Simulation summary

Within HSE, Dion–Jacobson perovskite RbSr2Nb3O10 is found to have a computed minimum direct energy gap of 3.44 eV, a volumetric mass density of 4.94 g cm⁻³ and an energy relative to competing phases of -2 meV atom⁻¹.
MgLaCu2Ge2 (P-3m1) was studied in SevenNet-l3i5 (machine-learned potential), where its cell volume per atom equals 18.5 Å^3/atom.
In the lab, BaSnS2 (P21/c) shows a volume of 28.57 Å³/atom (diffraction). BaSnS2 (No. 14) was studied in HSE, where its cell volume per atom equals 29.6 Å^3/atom.
Zr_Al in InAlN2 (No. 33) was studied in a hydrogen-like model (on r2SCAN+rVV10's band mass) (remark: a hydrogen-like estimate), where its Zr donor level below the conduction band minimum equals 0.03 eV and its ionisation energy of the defect's deepest level with respect to the closer band edge equals 0.03 eV.
Within r²SCAN, NbCo4Ru (No. 216) is found to have a volume-specific absorption cross-section σ_abs/V of a small sphere in H₂O (400–700 nm) of 10 μm²/μm³ and a volume-specific absorption cross-section σ_abs/V of a small sphere in H₂O (700–1350 nm) of 3.6 μm²/μm³.
CsPF6 (No. 166) was studied in r²SCAN, where its energy above the convex hull equals 0.0 meV atom⁻¹, its cohesive energy per atom equals 4.21 eV/atom and its volumetric mass density equals 3.42 g cm⁻³.
ScPt5Ga (P4/mmm) was studied in r²SCAN, where its R at λ = 450 nm equals 65 %, its R at λ = 550 nm equals 57 %, its R at λ = 633 nm equals 57 % and its R at λ = 650 nm equals 57 %.
KNa2PuBr6 (No. 146) was studied in r2SCAN+U, where its centre of gravity of the occupied Br 4p states with respect to the top of the valence band equals -1.88 eV.
BaNd2In2O7 (No. 136) was studied in r²SCAN (remark: 4f levels left out), where its energy above the convex hull equals 0.0 meV atom⁻¹ and its volumetric mass density equals 7.10 g cm⁻³.
Mg4IrPtAl2 (No. 187) was studied in mBEEF, where its near-Fermi-level density of states (DOS, window half-width ≈ 0.2 eV) equals 0.420 states/eV per atom.
Within r2SCAN+rVV10, RbCuBr3 (I4/mmm) is found to have an average phonon frequency of 96 cm⁻¹, a Debye temperature from the first moment of the phonon density of states of 184 K, a width of the largest phonon bandgap of 45 cm⁻¹, a zero-point energy of 17.8 meV atom⁻¹ and a mass-specific isochoric heat capacity at 298 K of 0.313 J/(g K).
Within DFT-LDA, hcp Sr is found to have a near-Fermi-level density of states (DOS, window half-width ≈ 0.2 eV) of 1.427 states/eV per atom and a mean Fermi velocity ⟨vF⟩ of 2.252 10⁵ m/s.
the SrSnS3(11-20) surface (No. 148) (film thickness 10.2 Å) was studied in r²SCAN, where its surface EA equals 4.61 eV.
Within HSE, Cu2MgV2O8 (No. 14) is found to have a computed band-gap energy of 3.39 eV.
Within r²SCAN, PbNbS2 (No. 194) is found to have an absorptive part ε2 of the interband dielectric function averaged from 800 to 2500 nm of 8.2.
Within r2SCAN+U, Tl2CdMoF6 (No. 225) is found to have an interband imaginary permittivity ε″ at 3 eV of 0.50 and an interband imaginary permittivity ε″ at 5 eV of 0.07.